formula, symmetry, case, method, remark, result, expt.
HgP2, P43212, self-trapped electron, DFT-r2SCAN, no self-trapped carrier was found, self-trapping energy 0.00 eV, -
Y₂Zn₁₂Ga₅, "R3̄m, No. 166", -, DFT-r2SCAN, -, zz component of the Y electric-field-gradient tensor in its principal axis system 0.15 ×10²¹ V/m²; η of the EFG at Y 0.00, -
Mg6NiIn3, Pnnm, -, DFT-r2SCAN, -, interband imaginary permittivity ε″ at 3 eV 9.1; interband imaginary permittivity ε″ at 5 eV 2.0, -
VZn₅, "P2/m, No. 10", lattice parameters set to ZrZn₅ values, DFT-r2SCAN, -, average DOS within approximately ±0.2 eV of the Fermi level 0.407 states/eV per atom, -
KSr₂LaFe₂Os₂O₁₂, "P4/mmm, No. 123", -, r²SCAN+U, -, calculated Eg 0.60 eV, -
zinc silicate phase II, -, -, DFT-r2SCAN, -, atomic volume 11.3 Å³/atom, Zn2SiO4 (R-3): volume 12.46 Å³/atom (diffraction)
KVBr4Cl2, I-4m2, -, vdW-DF3-opt1, -, atomic volume 28.7 Å³/atom, -
SrBi₂O₆, "P6₃/mcm, No. 193", 300 K, DFT-r2SCAN, -, lattice thermal conductivity along the a axis 7.0 W/m·K; lattice contribution to the b-axis thermal conductivity 7.0 W/m·K; κL along c 3.3 W/m·K, -
"GdSi₂ on top of Si(100), with segregated As", -, -, r²SCAN with HSE06 band edges, this method failed its lab check; 4f levels left out, Schottky barrier Φn 0.41 eV; Schottky barrier Φp 0.71 eV, -
Y₃WB₇, "Cmcm, No. 63", -, DFT-r2SCAN, -, bulk elastic modulus 178 GPa, -
CaSc₂TiO₆, "R3, No. 146", p-type transport, r²SCAN + SOC, -, thermopower at 300 K for a doping level of 1e+18 cm⁻³ 740 uV/K; thermopower at 300 K for a doping level of 1e+19 cm⁻³ 542 uV/K; thermopower at 300 K for a doping level of 1e+20 cm⁻³ 346 uV/K; thermopower at 300 K for a doping level of 1e+21 cm⁻³ 162 uV/K, -
ZnInGaSe₂S₂, "C2, No. 5", -, DFT-r2SCAN, signs depend on the cell's orientation, piezoelectric coefficient d14 -1.9 pC/N; piezoelectric coefficient d16 -5.1 pC/N; piezoelectric coefficient d21 -3.4 pC/N; piezoelectric coefficient d22 0.0 pC/N; piezoelectric coefficient d23 3.1 pC/N; piezoelectric coefficient d25 -3.4 pC/N, -
Ba₂AgCuAl₆, "R3̄m, No. 166", -, DFT-r2SCAN, -, formation enthalpy -0.17 eV/atom, -
CrNiP, Pnma, -, DFT-r2SCAN, -, zz component of the Cr electric-field-gradient tensor in its principal axis system -1.14 ×10²¹ V/m²; η of the EFG at Cr 0.14; unsigned quadrupole coupling constant (QCC) of Cr 4.13 MHz; maximum chromium nuclear quadrupole resonance (NQR) frequency 2.07 MHz; zz component of the Ni electric-field-gradient tensor in its principal axis system 0.81 ×10²¹ V/m²; η of the EFG at Ni 0.06, -
KLiNpCl₆, "P3̄1c, No. 163", -, DFT-HSE06, -, calculated direct gap Eg^dir 3.70 eV, -
C₂₂H₂₆Cd₂N₈O₁₈, "P1̄, No. 2", -, r²SCAN+rVV10, -, C45 2.5 GPa; C46 -4.4 GPa; C56 -0.9 GPa, -
BaSrVS₄, "P2₁/m, No. 11", -, r²SCAN+rVV10, -, formation energy relative to the convex hull 41 meV atom⁻¹; atomization energy per atom 4.93 eV/atom; ρ 3.70 g/cm^3, -
Sr₂MgI₆, "C2/m, No. 12", -, r²SCAN+D3(BJ), -, effective mass of electrons 0.42 mₑ, -
CsCl-type rubidium iodide, "Pm3̄m, No. 221", -, HSE06+BSE, -, BSE refractive index at 589 nm 1.997, "RbI (rocksalt, Fm-3m): refractive index 1.65 (single crystal)"
Ba₂Pd₂Cu₁₅, "R3̄m, No. 166", -, DFT-r2SCAN, -, reflectance at 450 nm 53 %; reflectance at 550 nm 54 %; reflectance at 633 nm 60 %; reflectance at 650 nm 61 %, -
RuO2, P42/mnm, dilute Al solute, DFT-r2SCAN, it replaces Ru, solution enthalpy at the solid solubility limit 0.71 eV; solute misfit volume -4.4 Å³ per solute atom, -
Y₂RhSi, "Amm2, No. 38", -, DFT-r2SCAN, -, modulus of rigidity 29.3 GPa; Young's modulus 79.3 GPa; ν 0.35; ρ 5.85 g/cm^3; incompressibility K 90.0 GPa; universal anisotropic index 0.72, -
Cs2MoIO4F5, Cmc21, -, DFT-r2SCAN, -, formation enthalpy -2.17 eV/atom, -
MnRhPd6, C2/m, -, DFT-r2SCAN, -, zz component of the Mn electric-field-gradient tensor in its principal axis system -0.46 ×10²¹ V/m²; η of the EFG at Mn 0.09; unsigned quadrupole coupling constant (QCC) of Mn 3.70 MHz; maximum manganese nuclear quadrupole resonance (NQR) frequency 1.11 MHz; zz component of the Rh electric-field-gradient tensor in its principal axis system -0.70 ×10²¹ V/m²; η of the EFG at Rh 0.10, -
SbTe₃, "C2/m, No. 12", -, r²SCAN+rVV10, -, Te 5p orbital occupancy per atom 4.0; centroid of the occupied Te 5p PDOS (EF = 0) -3.32 eV, -
BaFe₂Se₃, "Pmc2₁, No. 26", "gap: HSE06, wavelength: 193, period: 100, width: 30, height: 150", "r²SCAN with the gap of HSE06, with independent particles", -, film refractive index at 193 nm 2.21; film extinction coefficient at 193 nm 1.43, -
UNiC₂, "P4/nmm, No. 129", -, DFT-r2SCAN, -, average interband ε₂ between 800 and 2500 nm 35, -
film of Pb(111) on LaOBr(001), -, -, r²SCAN+rVV10, this method failed a lab check: a work of adhesion's change between two substrates, work of separation 0.25 J/m²; work of adhesion (limited to the metal's work of cohesion) 0.25 J/m²; contact angle 118 deg, -
Pb₈Sn₇RuTe₁₆, "Cm, No. 8", -, r²SCAN+rVV10, -, ρ 7.39 g/cm^3; decomposition energy (negative if stable) 84 meV atom⁻¹; atomization energy per atom 3.31 eV/atom, -
RbK(BH₄)₂, "R3̄m, No. 166", -, DFT-r2SCAN, -, rubidium phonon band centre 70 cm⁻¹; potassium phonon band centre 107 cm⁻¹; boron phonon band centre 540 cm⁻¹; hydrogen phonon band centre 1280 cm⁻¹, -
BaLa₃O₃, "P4/nmm, No. 129", -, DFT-r2SCAN, the magnetic order is undecided, maximum local magnetic moment 0.07 μ_B; net magnetization 0.00 T; magnitude of the spin polarization at the Fermi level 4 %, -
HfSeH2, R-3m, -3% biaxial strain in the (0001) plane, HSE06+D3, -, calculated Eg 0.96 eV, -